First-principles data

PrPdBi (F-43m) | r2SCAN+rVV10 (remark: 4f moments left out) | magnetic moment 0.0 μB per atom
MgTeSe (P2₁3) | r2SCAN+rVV10 | volume 26 Å³ per atom
Cu₂TcO₄Cl₃ (C2) | r2SCAN | largest atomic moment 0.55 μB | magnetisation 0.00 T | lead of parallel spins over the best other order -23 meV per magnetic atom
Y₂NCl₃ (C2/c) | PBE | density 3.70 g/cm³ | energy above competing phases 13 meV/atom | cohesive energy 5.14 eV/atom
AuZn (Pm-3m), keeping the CuZn lattice | r2SCAN | density of states within about 0.2 eV of the Fermi level 0.196 states/eV per atom | mean Fermi velocity 15.86 10⁵ m/s | Drude plasma energy (mean over directions) 10.54 eV | resistivity times mean free path, ρλ (mean over directions) 7.278 10⁻¹⁶ Ω m²
GaSi₂P (Pmm2) | r2SCAN | density 3.22 g/cm³ | energy above competing phases 28 meV/atom | cohesive energy 4.13 eV/atom
hcp calcium (P6₃/mmc), hcp (A3) input geometry | PBE | density of states within about 0.2 eV of the Fermi level 1.235 states/eV per atom | mean Fermi velocity 3.296 10⁵ m/s | Drude plasma energy (mean over directions) 3.216 eV | Drude plasma energy (in the basal plane) 2.893 eV | Drude plasma energy (along c) 3.781 eV | resistivity times mean free path, ρλ (mean over directions) 21.77 10⁻¹⁶ Ω m²
Ga (Cmce) | WC | density of states within about 0.4 eV of the Fermi level 0.235 states/eV per atom
Ag₅Fe₃Ga₂S₁₀ (Pm) | r2SCAN+rVV10 | magnetic moment 0.0 μB per atom
CsBaBi (P-62m) | r2SCAN | magnetic moment 0.0 μB per atom
WS₂ with 10^20.7 niobium dopant atoms per cubic centimetre, synthesized at 1100 °C with the anion share set to 0.7 | VASP (PBEsol) | log10 of the holes per cm³ 20.70 | supersaturation -0.139 eV
ordered In₀.₅Ga₀.₅Se (R3m), 2D form, number of layers: 1 | PBE+D3(BJ) | cleavage energy 0.3 J/m²
NaSn₂ (P6/mmm) | linear response in r2SCAN | electron-phonon coupling λ in r2SCAN 0.90
antiperovskite K₃OI | PBEsol+D3(BJ) | electron effective mass 0.31 electron masses
B2 PdIn | r2SCAN | electron-phonon coupling constant λ 0.489 | electrons' mean free path at 300 K 9.524 nm
CsClO4 (Cmcm) | r2SCAN | volume 19 Å³ per atom; vs measured: CsClO4 (F-43m): volume 21.01 Å³/atom (diffraction)
Ca₂SnBr₆ (P-3m1) | HSE06 | calculated least direct gap 2.98 eV
titanium trialuminide (P4/mmm) | LDA (remark: doubtful) | mean Fermi velocity 3.757 10⁵ m/s
La₃U₂Pt₂In₄ (Pbam) | r2SCAN | volume 27 Å³ per atom
MnReO4 (Cm) | r2SCAN | formation energy -1.8 eV per atom
Ti₂Mo₂CN (I-4m2) | PBE | calculated band gap 0.0 eV
Ti₃SnB (Pm-3m), (110) face | r2SCAN+rVV10 | surface energy 2.5 J/m²
OsBe₃B₂ (R3m) | r2SCAN | density 8.34 g/cm³ | cohesive energy 5.24 eV/atom | states at Fermi level 0.09 per eV per atom
rhombohedral antimony triselenide (R-3m), 2D form, 3-layer | PET-MAD-S 1.6+D3(BJ) (machine-learned potential) | cleavage energy 0.4 J/m²